Computed values

Sr6BiAs2I3 (#12)
functional: r2SCAN+rVV10
V/N: 37 A^3/atom

Na2CaZrSi2O7F2 (P21/c), F vacancy, site 4e at 0.13 0.61 0.52
functional: r2SCAN with HSE06 band edges
remark: further charges may be stable
unpaired electron count at charge +1: 0.00
unpaired electron count at charge 0: 1

half-Heusler HfPdSn (#216)
functional: r2SCAN+rVV10
mass density: 10.71 g/cm³
decomposition energy (negative if stable): -149 meV/atom
atomization energy per atom: 5.65 eV atom⁻¹

HfSe2S (#11)
functional: hybrid DFT (HSE06)
calculated minimum direct energy gap: 1.28 eV
calculated energy gap including spin-orbit interaction: 1.03 eV
calculated direct gap Eg,dir with spin-orbit coupling included: 1.22 eV

ZrCl4 (#13)
functional: DFT (PBEsol)
V/N: 31 A^3/atom
lab value: volume = 27.82 Å³/atom (diffraction)

LaAuSn (#186)
functional: DFT (r2SCAN)
bulk resistivity times mean free path along the axis where the product is largest: 428 ×10⁻¹⁶ Ω m²

NbPtAu (#63)
functional: DFT (r2SCAN)
average Bader volume per Nb atom: 13.2 Å³
average Bader volume per Pt atom: 19.1 Å³
average Bader volume per Au atom: 17.8 Å³

NbWSiC3 (P3m1), -1.6% biaxial strain in the (10-10) plane
functional: DFT (LDA)
V/N: 12 A^3/atom